K3NpO6 [P21/c], 300 K by DFT (r2SCAN) -> phononic part of the thermal conductivity 1.3 W m⁻¹ K⁻¹, κL (isotopically pure) 1.3 W m⁻¹ K⁻¹, lattice contribution to the thermal conductivity with 100 nm grains 1.1 W m⁻¹ K⁻¹, lattice thermal diffusivity αL 0.64 mm²/s, CV/V 2.04 MJ/(m³ K), anharmonic phonon linewidth as a percentage of phonon frequency (weighted by heat capacity) 5.8
IrCo2Fe [P4/mmm] by DFT (r2SCAN) -> Fermi-level density of states 0.70 per eV per atom
Ge–Te glass (31 at.% Ge and 69 at.% Te) by r2SCAN+rVV10 (remark: a learned potential made the glass) -> mass density ρm 5.396 g/cc, modulus of elasticity 20.848 GPa, average coordination number 2.667, average bond distance 2.676 Å, formation energy E_f 0.061 eV atom⁻¹
AcTeBr [Pnma] by r2SCAN+rVV10 -> distance to the convex hull 0.0 meV atom⁻¹, cohesive energy per atom 4.78 eV atom⁻¹, mass per unit volume 7.33 g/cc, spin-orbit-corrected formation energy per atom -2.156 eV atom⁻¹
glassy Zr–Cu–Ti (39 at.% Zr, 33 at.% Cu and 28 at.% Ti) by DFT (r2SCAN) (remark: a learned potential made the glass; some cells are partly ordered; this method failed its lab check) -> total thermal conductivity at 100 K 1.97 W m⁻¹ K⁻¹, total thermal conductivity at 150 K 2.76 W m⁻¹ K⁻¹, total thermal conductivity at 200 K 3.52 W m⁻¹ K⁻¹, total thermal conductivity at 250 K 4.27 W m⁻¹ K⁻¹, total thermal conductivity at 400 K 6.52 W m⁻¹ K⁻¹, total thermal conductivity at 500 K 8.04 W m⁻¹ K⁻¹
Sr2Pt4GaAl3 [P-4m2] by DFT (r2SCAN) -> position of the reflectivity dip 390 nm, reflectance at the dip minimum 39 %
P63/mmc Mg(0001) on Ccce AuSn4(010) by r2SCAN+rVV10 -> separation work 1.11 J m⁻², minimum distance across the interface d_min 2.60 Å, contact potential -0.465 eV
indium(III) nitride by DFT (r2SCAN) -> calculated band gap 0.07 eV [experiment: band gap = 0.7 eV (photoluminescence)]
KFeH2P2O6 [P63mc] by r2SCAN+U -> ⟨q_Bader⟩(K) 0.90 e, ⟨q_Bader⟩(Fe) 2.08 e, ⟨q_Bader⟩(H) -0.58 e, ⟨q_Bader⟩(P) 3.68 e, ⟨q_Bader⟩(O) -1.53 e
ScAgCaTe3 [C2/m] by r2SCAN+rVV10 -> C11 80.2 GPa, C12 27.9 GPa, C13 37.7 GPa, C22 88.1 GPa, C23 34.6 GPa, C33 72.9 GPa
Nb4SnC2 [Cmcm] by r2SCAN with the coupling to phonons -> r2SCAN Sommerfeld coefficient 15.33 mJ/(mol K²)
Cd3PdPt2LaCa2 [Amm2] by DFT-PBEsol -> bulk modulus K 79 GPa
C21H14IN [P-1] by r2SCAN+rVV10 -> formation energy 0.08 eV atom⁻¹
CdI2 on GaSe by r2SCAN+rVV10 with HSE06 band edges (remark: this method failed a lab check: barrier for holes) -> valence band offset ΔEv (positive if lower in CdI2) 0.330 eV
post-perovskite magnesium metagermanate by MN15-L -> onset energy of strong light absorption (abs. coeff. 10/μm) 5.641 eV, reflectance (589 nm) 9.177 %, n at 589 nm 1.869, optical constant k at λ = 589 nm 0.000, n at 193 nm 2.072, optical constant k at λ = 193 nm 0.203 [experiment: MgGeO3 (phase not stated): refractive index = 1.759 (at 589 nm, greatest principal value)]
DyO2H2Br [P21/m] by r2SCAN+rVV10 shifted to the HSE06 gap (remark: 4f levels left out) -> threshold energy for direct absorption of 1 per micrometer 5.91 eV, calculated onset energy in excess of the band gap Eg 0.71 eV, threshold energy for direct absorption of 10 per micrometer 6.27 eV, α at 589 nm (direct transitions only) 0.00 per μm, maximum theoretical PV efficiency for a 0.5-micrometer-thick absorber (direct absorption only) 0.0 %